compound & method & cell volume [Å³] \\
\hline
EuCu4As2 (R-3m, hexagonal axes, 21 atoms per cell) & experiment & 350.9 \\